formula	symmetry	case	method	remark	result	experiment
antifluorite sodium selenide	-	-	r2SCAN	-	change of the mean refractive index with pressure 0.55 10⁻³ per GPa; largest stress-optic coefficient 8.04 per TPa; largest acousto-optic figure of merit for longitudinal sound 0.50 10⁻¹⁵ s³/kg	-
NbSSe	P3m1, #156	2D slab, 4 layers	PBE+D3(BJ)	-	cleavage energy 0.66 J/m²	-
zincblende aluminum arsenide	F-43m, #216	-0.8% biaxial strain in the (110) plane	PBE+D4	doubtful: the result may have an error that comes from the set-up or the analysis	mean electron effective mass 0.33 electron masses	unstrained AlAs (zinc blende, F-43m): electron mass = 0.71 m_e (density-of-states)
ZrMn₄P₂	P4₂/mnm, #136	double counting: fixed, kelvin: 600	PBEsol+DMFT at 600 K with a fixed double counting, paramagnetic	-	paramagnet's gap by DMFT 0.0 eV; mass enhancement by DMFT 2.2; electronic heat capacity coefficient γ by DMFT, per formula unit 41.2 mJ/(mol K²); paramagnet's largest lasting local moment along one axis by DMFT 1.0 μB; largest instantaneous local moment along one axis by DMFT 2.26 μB	-
alpha-tin	-	-	GFN1-xTB (tight binding)	-	volume 34.4 Å³ per atom	volume = 34.19 Å³/atom (diffraction)
PtAu	P4/mmm, #123	-	PBEsol	-	highest zone-centre vibration of the computed cell 176.8 cm⁻¹; energy of mixing from Pt and Au in the Fm-3m structure 79.97 meV/atom	-
Mg5HgO6	C2/m	-	MACE-MPA-0 (machine-learned potential)	-	lowest optical phonon at the zone centre (negative if imaginary) 78.44 cm⁻¹	-
MgSiF₆ (magnesium fluorosilicate)	P-31c, #163	-	G0W0 from r2SCAN	-	least direct gap by G0W0 from r2SCAN 13.64 eV; excess of the least direct gap over the band gap by G0W0 from r2SCAN 0.03 eV	-
12R-PbI2	R-3m	sheet, 1 layer	PBE+D3(BJ)	-	cleavage energy 0.20 J/m²	-
AlB2-type niobium diboride	-	-	r2SCAN	-	width of the hyperbolic range of photon energy 0.00 eV; lightness L* 88; least plasma energy over polarisations 8.53 eV	-
antifluorite rubidium telluride	-	-	PBEsol	-	bulk modulus 13 GPa	-
wurtzite magnesium telluride	-	-	PBEsol	-	bulk modulus 36 GPa	-
TcP	P-6m2, #187	-	PBEsol	-	theoretical band gap 0.00 eV	-
CaYNiH5	I4mm	-	phonons alone in PBEsol, at 300 K	-	mean free path of electrons at 300 K 30.8 nm	-
CaNi3Ga2	P6/mmm	-	r2SCAN	-	resistivity at 300 K of a square wire 8 nm wide in r2SCAN 8.3 μΩ cm	-
CuIn₂S₃I	Cm, #8	-	r2SCAN+rVV10	-	density 4.82 g/cm³; energy above competing phases 51 meV/atom; cohesive energy 3.49 eV/atom	-
InScN₂	P3m1, #156	-	PBEsol	-	elastic constant C33 157.6 GPa; elastic constant C44 48.32 GPa; Poisson's ratio (Hill average) 0.349; longitudinal speed of sound in a polycrystal 6.181 km/s; transverse speed of sound in a polycrystal 2.980 km/s; elastic Debye temperature 406.3 K	-
GdPtGe	Pnma, #62	-	r2SCAN	-	density 11.89 g/cm³; cohesive energy 5.70 eV/atom; states at Fermi level 0.44 per eV per atom	-
Si₅CGe₄	R3m, #160	+2% uniaxial strain along [1-100]	GFN1-xTB (tight binding)	-	density of states within about 0.2 eV of the Fermi level 0.048 states/eV per atom	-
Cs2Te3	Cmc21	-	r2SCAN+rVV10	-	volume 44.6 Å³ per atom	-
InAl₂Sb₃	P3m1, #156	-	PBEsol	-	volume 31.0 Å³ per atom	-
MgRuSn	P4/nmm, #129	-	a learned potential, quasi-harmonic to first order, on a structure that the potential relaxed and DFT didn't	-	mean linear thermal expansion at 300 K by a learned potential 9.9 10⁻⁶/K; mean linear thermal expansion from 300 to 1000 K by a learned potential 10.4 10⁻⁶/K; mean Grüneisen parameter at 300 K by a learned potential 1.23; thermal pressure coefficient at 300 K by a learned potential 2.45 MPa/K; thermal expansion along a at 300 K by a learned potential 7.6 10⁻⁶/K; thermal expansion along b at 300 K by a learned potential 7.6 10⁻⁶/K	-
YCo5P3	Pnma	-	r2SCAN	-	density 7.30 g/cm³; energy above competing phases -8 meV/atom; cohesive energy 4.98 eV/atom; states at Fermi level 0.38 per eV per atom	-
Li₃Mg₄Hf₉Cd₂	R3, #146	-	r2SCAN	-	density 8.53 g/cm³; energy above competing phases 258 meV/atom; cohesive energy 3.77 eV/atom; states at Fermi level 0.55 per eV per atom	-
α-lead(II) fluoride	Pnma, #62	-	r2SCAN	-	density 8.39 g/cm³; energy above competing phases 25 meV/atom; cohesive energy 4.06 eV/atom	density = 8240 kg/m³ (orthorhombic, 298 K), cohesive energy = 244.2 kcal/mol (PbCl2 type)
zinc-blende AlP	F-43m	-0.8% biaxial strain in the (110) plane	GFN1-xTB (tight binding)	without LO-TO splitting	highest zone-center phonon frequency 380 cm⁻¹	unstrained AlP (F-43m): zone-centre TO phonon = 13.2 THz
C in Al7Ga29N36	-	-	HSE06 with charge correction, and PBE+U band edges corrected to HSE06	-	level above the valence edge 1.089 eV; luminescence energy 2.15 eV	-
TlNbOBr₄	P4, #75	-	r2SCAN+rVV10	-	formation energy -1.37 eV per atom	-
pyrite-type rhodium disulfide	-	-	HSE06	-	theoretical band gap 0.00 eV	-
MgRuSi	P4/nmm, #129	-	r2SCAN	-	formation energy -0.51 eV per atom	-
KCu₂NbSe₄	Ama2, #40	-	r2SCAN+rVV10	-	density 4.72 g/cm³; energy above competing phases -3 meV/atom; cohesive energy 4.18 eV/atom	-
LaAuSn	P63mc	-	r2SCAN	-	density 9.18 g/cm³; energy above competing phases 16 meV/atom; cohesive energy 4.48 eV/atom; states at Fermi level 0.08 per eV per atom	-